Simulation summary

formula & space group & system & functional & remark & result & expt. \\
\hline
BLaNi₂Ru & No. 123 & - & DFT-r2SCAN & - & R(450 nm) 54 %; R(550 nm) 54 %; R(633 nm) 53 %; R(650 nm) 52 % & - \\
BiNiO₃ & No. 2 & temperature: 300 & DFT-HSE06 & without scattering by spins & largest principal value of the lattice thermal conductivity tensor at 300 K (HSE06, phonon BTE) 3.02 W m-1 K-1; direction-averaged LTC in the isotopically pure limit at 300 K (phonon BTE at the HSE06 level) 2.39 W m-1 K-1; a-axis lattice thermal conductivity at 300 K (BTE, HSE06) 2.80 W m-1 K-1; b-axis lattice thermal conductivity at 300 K (HSE06, phonon BTE) 2.11 W m-1 K-1; phonon thermal conductivity along c at 300 K from Boltzmann transport calculations with the HSE06 hybrid functional 2.23 W m-1 K-1 & - \\
ErHO₂ & No. 11 & - & DFT-r2SCAN & - & second-order elastic constant C46 13.2 GPa & - \\
La4MgIr & F-43m & neutral Mg vacancy, Mg-rich & DFT-r2SCAN & - & E_f (unrelaxed) 1.47 eV; total moment difference (final − initial) 0.0 Bohr magnetons & - \\
NbV2Si6 & C222 & - & DFT-r2SCAN & - & absorptive part ε2 of the interband dielectric function averaged from 800 to 2500 nm 16 & - \\
CuGd₄LiO₈ & No. 65 & - & Boltzmann equation in r2SCAN & without scattering by spins & max-to-min anisotropy ratio of the phonon thermal conductivity at 300 K from r²SCAN BTE calculations 1.51; lattice thermal conductivity along the least conductive direction at 300 K (r2SCAN) 3.32 W m-1 K-1; κl,avg (300 K, phonon BTE, r2SCAN) 4.43 W m-1 K-1 & - \\
4H-SZn & - & substitutional Cu on the Zn site, site 2b at 1/3 2/3 0.25 & r2SCAN with HSE06 band edges & further charges may be stable & transition level ε(−/0) measured from the VBM 1.16 eV; transition level ε(−/0) measured down from the CBM 2.25 eV & SZn (phase not stated): defect level above the valence band 1.15 eV (for Cu, singly charged activator (acceptor), optical); SZn (zinc blende, F-43m): defect level above the valence band 1.2 eV (for Cu, acceptor) \\
In2O3 & - & F migration by the interstitial mechanism, bixbyite, charge -1 & RPA+ on HSE06's orbitals & this method missed its lab check & E_mig for diffusion in three dimensions 1.80 eV & - \\
Pnma CaZrO3(010) on Fm-3m Cu(100) & - & - & r2SCAN+rVV10 & it rests on a soft mode; this method missed its lab check & film k-value (static, out-of-plane) 47.1 & - \\
Ge₂NdPt₂ & No. 129 & - & DFT-r2SCAN & - & R(450 nm) 39 %; R(550 nm) 44 %; R(633 nm) 55 %; R(650 nm) 56 % & - \\
MgSnSe2 & P4/mmm & 1 + 1 superlattice & DFT-r2SCAN & - & DOS within ~0.4 eV of EF 0.061 states/eV per atom & - \\
AgInTe2 & I-42d & - & DFT-r2SCAN & - & heat of formation -0.38 eV/atom & formation enthalpy -115.1 kJ/mol (powder, 298 K, solid-state EMF at 420-489 K) \\
Ac₃CoO₆ & No. 36 & - & r2SCAN+U & - & O 2p electron count per atom (filled states) 4.8; occupied O 2p band centre relative to the VBM -1.86 eV & - \\
chalcopyrite As₂GeMg & - & - & DFT-r2SCAN & - & heat of formation -0.36 eV/atom & - \\
alpha-cristobalite GeO₂ & - & Ge self-interstitial & r2SCAN with HSE06 band edges & further charges may be stable & ZPL position for hole capture by a center of charge 0 3.70 eV; dFC (hole capture, initial charge state 0) 1.34 eV; average vibrational quantum for hole capture by a center of charge 0 46 meV; classical hole capture barrier from the configuration coordinate diagram (initial charge 0) 1.04 eV; vertical emission energy for radiative hole capture by the 0 state 2.36 eV; luminescence band width at 300 K for capture of a hole by the defect with charge 0 0.69 eV & - \\
interface of InGaAs (87.5% In) with In₀.₈₁₂₅Al₀.₀₆₂₅Ga₀.₁₂₅As₀.₄₃₇₅Sb₀.₅₆₂₅, (001) orientation, at the in-plane lattice constant of In₀.₈₇₅Al₀.₁₂₅As & - & - & HSE06 + spin-orbit coupling & - & conduction band lineup (In₀.₈₁₂₅Al₀.₀₆₂₅Ga₀.₁₂₅As₀.₄₃₇₅Sb₀.₅₆₂₅ measured from In₀.₈₇₅Ga₀.₁₂₅As) 0.410 eV; valence band lineup (In₀.₈₇₅Ga₀.₁₂₅As measured from In₀.₈₁₂₅Al₀.₀₆₂₅Ga₀.₁₂₅As₀.₄₃₇₅Sb₀.₅₆₂₅) -0.549 eV; calculated band gap of In₀.₈₇₅Ga₀.₁₂₅As 0.338 eV; calculated band gap of In₀.₈₁₂₅Al₀.₀₆₂₅Ga₀.₁₂₅As₀.₄₃₇₅Sb₀.₅₆₂₅ 0.199 eV & - \\